Values from experiment

By experiment, one obtains for C4N4S3 (Pbcn, Z = 4, 293 K, diffraction) a unit cell volume of 717.7 Å³.

Measurements on Bi3Ru3O11 (Bi3GaSb2O11 type, Pn-3, Z = 4, X-ray diffraction) yield a unit cell volume of 804.9 Å³.

By experiment, one obtains for Fe4Bi2O9 (Pbam, Z = 2, diffraction) a unit cell volume of 400.1 Å³.

Measurements on Li (bcc, Im-3m, 2 atoms per cell, equilibrium value at absolute zero) yield a unit cell volume of 41.42 Å³.